Crystal	Space group	System	Theory	Remark	Result	lab value
BaSr2GaO4F	I4/mcm	Sr vacancy	hybrid DFT (HSE06)	-	ε(−/2−) − E$_v$ 1.11 eV; E$_c$ − ε(−/2−) 4.62 eV	-
pyrochlore ytterbium ruthenate	-	-	DFT (r2SCAN)	-	small-sphere absorption in water over the 400–700 nm range 8.1 μm²/μm³; small-sphere absorption in water over the 700–1350 nm range 3.8 μm²/μm³	-
Fm-3m TaC(100) on R-3m NaScO2(10-14)	-	-	r2SCAN+rVV10 with HSE06 band edges	this method failed a lab check: a barrier's change between two metals on one substrate	n-type barrier height 1.37 eV; p-type barrier height 4.42 eV	-
TlYS2	R-3m	-	hybrid DFT (HSE06)	-	calculated electronic band gap 2.05 eV	-
C$_8$H$_{12}$Ag$_2$N$_4$O$_6$S	C2/c, monoclinic	-	r2SCAN+rVV10	-	elastic shear modulus 10.1 GPa; elastic modulus 27.3 GPa; Poisson's ratio ν 0.35; D$_{calc}$ 2.64 g/cc; incompressibility K 25.0 GPa; universal elastic anisotropy index 5.6	-
Sn$_4$CoFe	I422, tetragonal	-	DFT (r2SCAN)	-	V$_{zz}$ at the Fe nucleus 1.15 ×10²¹ V/m²; quadrupole asymmetry parameter for iron 0.40; V$_{zz}$ at the Co nucleus 1.89 ×10²¹ V/m²; quadrupole asymmetry parameter for cobalt 0.38; Co quadrupolar coupling constant C$_Q$ (absolute value) 19.2 MHz; highest NQR transition frequency for Co 4.06 MHz	-
C$_{26}$H$_6$F$_{10}$N$_2$	P$\bar{1}$, triclinic	-	r2SCAN+rVV10	-	elastic shear modulus 6.2 GPa; elastic modulus 16.5 GPa; Poisson's ratio ν 0.33; D$_{calc}$ 1.80 g/cc; incompressibility K 12.9 GPa; universal elastic anisotropy index 12	-
Ru$_2$ZrSi	Fm$\bar{3}$m, cubic	at 3 GPa	LC-ωPBE	-	calculated minimum direct band gap 5.221 eV	-
Sr2ScGaS5	Cmc21	Sc vacancy, in the growth that favours it most	r2SCAN with HSE06 band edges	further charges may be stable	defect formation energy at mid-gap 1.59 eV	-
SnZnCa	P6$_3$mc, hexagonal	electron transport	r2SCAN+SOC	The undoped crystal's own electrons and holes change the coefficient by 10 μV/K or more up to 10²⁰ per cm³ at 300 K, up to 10²¹ at 600 K and up to 10²¹ at 900 K, and the second set's often at heavier doping and lower temperature too. Those values hang on the overlap, and on giving electrons and holes the same relaxation time. r2SCAN can close a real gap	largest ratio of power factor to scattering time at 300 K 6.3 ×10¹⁰ W/(m K² s); largest ratio of power factor to scattering time at 600 K 21 ×10¹⁰ W/(m K² s); largest ratio of power factor to scattering time at 900 K 39 ×10¹⁰ W/(m K² s)	-
MoW$_2$Se$_2$S$_4$	P$\bar{6}$m2, hexagonal	-	r2SCAN+rVV10 and r2SCAN	-	hole Fröhlich coupling constant 0.017; binding energy of the hole polaron 0.63 meV; m$_{pol}$ (holes) 0.82 m0	-
film of cubic TiW(111) [bcc (111)] on rhombohedral RbHoS$_2$(10$\bar{1}$4)	-	-	r2SCAN+rVV10	this method failed a lab check: work of separation	W$_{sep}$ 1.47 J m-2	-
La$_2$Ba$_2$Se$_5$	Cmce, orthorhombic	-	r2SCAN+rVV10	-	elastic stiffness C11 110 GPa; elastic stiffness C12 27.6 GPa; elastic stiffness C13 28.0 GPa; elastic stiffness C22 85.3 GPa; elastic stiffness C23 40.4 GPa; elastic stiffness C33 84.4 GPa	-
BaReCl6	R-3	-	r2SCAN+rVV10	-	magnitude of the spin contribution to the rhenium magnetic moment in the presence of SOC 1.77 μB	-
La2Ge3Te5Se5	Pmn21	wavelength: 633, thickness: 10	DFT (r2SCAN)	-	minimum plasma energy over polarizations 0.04 eV; second-highest principal plasma energy divided by the highest 0.90; reflectance (633 nm) 36 %; Q$_{LSP}$ (−ε′/ε″) at 633 nm 0.00; CIELAB lightness 65; CIE a* 4	-
CoZnC$_4$N$_4$Se$_4$	I$\bar{4}$, tetragonal	-	DFT (r2SCAN)	-	calculated electronic band gap 1.77 eV	-
tellurium trioxide	Pnna, orthorhombic	-	hybrid DFT (HSE06)	-	calculated electronic band gap 3.31 eV	TeO3 (R-3c): band gap 3.1 eV (reanalysis of a published diffuse reflectance spectrum)
LaNi3ZnAl	P2/m	-	OFR2	-	enthalpy of formation -0.44 eV/atom	-
perovskite KMgF3	Pm-3m	holes	HSE06+SOC	-	largest ratio of power factor to scattering time at 300 K 34 ×10¹⁰ W/(m K² s); largest ratio of power factor to scattering time at 600 K 53 ×10¹⁰ W/(m K² s); largest ratio of power factor to scattering time at 900 K 63 ×10¹⁰ W/(m K² s)	-
SrRuO3	Pnma	dilute Ni solute	DFT (r2SCAN)	it replaces Ru; with a chemical potential of -1.27 eV for the replaced atom	solution energy referenced to the solute's elemental chemical potential -1.85 eV	-
Ga$_2$RhMg$_3$	Immm, orthorhombic	+1% uniaxial strain along [100]	DFT (r2SCAN)	-	average DOS within approximately ±0.2 eV of the Fermi level 0.428 states/eV per atom	-
Cu$_2$BS$_3$	Cc, monoclinic	-	DFT (r2SCAN)	-	vibrational free energy F$_{vib}$ at T = 50 K 54 meV per atom; vibrational free energy F$_{vib}$ at T = 100 K 52 meV per atom; vibrational free energy F$_{vib}$ at T = 200 K 40 meV per atom; vibrational free energy F$_{vib}$ at T = 298 K 20 meV per atom; vibrational free energy F$_{vib}$ at T = 600 K -81 meV per atom; vibrational free energy F$_{vib}$ at T = 1000 K -271 meV per atom	-
Fe$_3$Cr$_5$	Cmmm, orthorhombic	-	DFT (r2SCAN)	-	maximum sphere-projected spin moment 2.81 μB	-
In$_3$Au$_2$La$_2$	C2/m, monoclinic	-	DFT (r2SCAN)	-	enthalpy of formation -0.71 eV/atom	-